r2SCAN meta-GGA predicts that tetragonal MgHfIr2 (P4/mmm) has a volume of 16.0 Å³ per atom.

r2SCAN meta-GGA predicts that tetragonal MoPd12Ga3 (P4/mmm) has a volume of 14.7 Å³ per atom.

r2SCAN meta-GGA gives orthorhombic Ta2HfW5 (Pmm2) a volume of 17.2 Å³ per atom.

r2SCAN meta-GGA gives triclinic Hg2TcF6 (P-1) a volume of 16.2 Å³ per atom.

r2SCAN meta-GGA gives orthorhombic FeCoAl12 (Amm2) a volume of 14.7 Å³ per atom.

r2SCAN meta-GGA predicts that Zr4In2CP (P-3m1) has a volume of 19.9 Å³ per atom.

r2SCAN meta-GGA predicts that monoclinic TaVPd4 (C2/m) has a volume of 15.1 Å³ per atom.

r2SCAN meta-GGA predicts that hexagonal NaCeSn (P63/mmc) has a volume of 29.7 Å³ per atom.

r2SCAN meta-GGA gives monoclinic Ge5Se4S (C2/m) a volume of 21.7 Å³ per atom.

r²SCAN+U gives monoclinic Ca6Co3FeO12 (C2) a volume of 11.2 Å³ per atom.

HSE06 hybrid DFT predicts that rhombohedral BeZn4S4Te (R3m) (-3.6% uniaxial strain along [11-20]) has a volume of 20.1 Å³ per atom.

r2SCAN meta-GGA predicts that CaTiO3 (Pbcm) has a volume of 11.2 Å³ per atom. Experimentally, CaTiO3 (Pnma) has a volume of 11.17 Å³/atom (298 K, diffraction).

r²SCAN+rVV10 gives C18H14I2N2O2 (P-1) a volume of 11.2 Å³ per atom.

BLYP gives cubic LiIn (Fd-3m) a volume of 21.8 Å³ per atom. In experiments on LiIn (Fd-3m), the volume is 19.53 Å³/atom (diffraction).

r²SCAN+rVV10 predicts that orthorhombic Sr2ScAs2 (Ibam) has a volume of 29.2 Å³ per atom.

DFT (PBEsol) gives orthorhombic Sn2GeSi (Pmm2) (-1.5% uniaxial strain along [010]) a volume of 27.5 Å³ per atom.

r2SCAN meta-GGA gives orthorhombic Ba2SnGe (Amm2) (+1.5% biaxial strain in the (001) plane) a volume of 37.3 Å³ per atom.

vdW-DF-cx predicts that monoclinic MoF5 (C2/m) has a volume of 15.7 Å³ per atom. When MoF5 (C2/m) is measured, the volume is 14.65 Å³/atom (diffraction).

DFT (PBEsol) gives orthorhombic Ag2BiAsSe4 (Imma) a volume of 22.3 Å³ per atom.

r²SCAN+rVV10 predicts that a substitutionally disordered alloy of CdS0.371Te0.629 (F-43m) has a volume of 30.7 Å³ per atom.

r²SCAN+rVV10 predicts that orthorhombic InTa2Se4 (Pmm2) has a volume of 24.4 Å³ per atom.

DFT (PBEsol) predicts that β-Y2Si2O7 (C2/m) has a volume of 13.0 Å³ per atom. In experiments on it, the volume is 12.91 Å³/atom (100 K, diffraction).

r2SCAN meta-GGA predicts that tetragonal YPd15Bi4 (P4/mmm) has a volume of 17.2 Å³ per atom.

PET-OMAD-S (machine-learned potential) predicts that monoclinic W2Nb2Si3Ge (Pm) has a volume of 15.5 Å³ per atom.

r2SCAN meta-GGA gives cubic Ca24Hf3IrO32 (Pm-3m) a volume of 14.3 Å³ per atom.

PET-OMAD-S (machine-learned potential) gives orthorhombic Cu3In2 (Cmce) a volume of 15.9 Å³ per atom.

r²SCAN+rVV10 predicts that cubic PbCd7Te8 (F-43m) has a volume of 36.1 Å³ per atom.

r²SCAN+rVV10 predicts that monoclinic RbLiPuBr5 (C2/c) has a volume of 35.0 Å³ per atom.

sX-LDA gives cubic Li2CdSn (F-43m) a volume of 19.0 Å³ per atom.

r²SCAN+U gives monoclinic K2MoF5 (C2/c) a volume of 17.6 Å³ per atom.

HSE06 hybrid DFT predicts that rhombohedral InGa2B2Sb5 (R3m) has a volume of 25.4 Å³ per atom.

optB86b-vdW predicts that rhombohedral Sb2S2Se (R-3m) (-0.75% biaxial strain in the (0001) plane) has a volume of 25.1 Å³ per atom.